Computed values

Calculations on TiPd5 (space group Cmmm) with r²SCAN yield a total magnetic moment per atom of 0.00 μB per atom. Calculations on CGe2O2 (space group I-4m2) with PBE+D3(BJ) yield an ε_s of 9.1. Experimentally, CuGaO2 (Pna21) has an optical gap of 1.47 eV (at an unstated temperature, by diffuse reflectance, on a powder). Calculations on alpha-CuGaO2 with PBEsol+D3(BJ) yield a theoretical min. direct gap of 1.602 eV. With PET-OMat-S (machine-learned potential), we obtain for C4Si3Ti (space group P-4m2) (biaxially strained by -2% in the (001) plane) an energy relative to the unstrained structure of 10.21 meV/atom and a half-trace of the in-plane stress tensor (compression negative) of -7.526 GPa. Calculations on C6CaLi2P (space group R3m) with r²SCAN+rVV10 yield a ρ of 2.15 g/cc, an energy relative to competing phases of 39 meV/atom, an atomization energy per atom of 5.87 eV/atom and a N(E_F) of 0.16 per eV per atom. Calculations on B3Dy2Na3O9 (space group Amm2) with r²SCAN yield a high-frequency dielectric constant of 2.99, a lowest optical phonon frequency at Γ of -63 cm-1 and a highest zone-centre vibrational frequency including the LO shift of 1411 cm-1. Calculations on LiPt2Zr (space group P63/mmc) (element: Zr) with r²SCAN yield an average screening contribution to the Zr 3d5/2 shift of 0.19 eV. Experiment gives CSi (4H, P63mc) a thermal conductivity of 4.9 W/(cm K) (very high purity, lightly n-type) and a thermal conductivity of 4.8 W/(cm K) (single crystal, 5e+15 carriers per cm³, in the basal plane, 298 K, n-type, steady-state temperature difference). Experiment gives CSi (6H, P63mc) a thermal conductivity of 273 W/(m K) (single crystal, along c, 300 K, semi-insulating). Calculations on 2H-CSi (space group P63mc) (initialized in the wurtzite phase) with GGA-PBEsol yield a frequency of the lowest Γ-point optical mode (negative values denote imaginary frequencies) of 253.3 cm-1, an average lattice thermal conductivity at 300 K of 485.1 W/(m·K), a 300 K lattice thermal conductivity (LTC) transverse to the c axis of 508.3 W/(m·K), a lattice contribution to the c-axis thermal conductivity at 300 K of 438.5 W/(m·K) and a κ_l,avg (300 K, no isotope scattering) of 549.2 W/(m·K). With rev-vdW-DF2, we obtain for CNOF5 (space group P1) a ρ of 1.94 g/cc and an energy relative to competing phases of 11 meV/atom. When HORb (P21/m) is measured, the density is 3.203 g/cm³ (284 K). With r²SCAN, we obtain for HORb (space group Ima2) a ρ of 3.80 g/cc, an energy relative to competing phases of 32 meV/atom and an atomization energy per atom of 3.35 eV/atom. Calculations on LaLiMn2O6 (space group Pmc21) with r²SCAN yield a heat of formation of -2.48 eV/atom. With HSE, we obtain for B2BaGa2O7 (space group Cmcm) a theoretical minimum vertical gap between the valence and conduction bands of 6.03 eV, a ρ of 4.55 g/cc and an energy relative to competing phases of -7 meV/atom.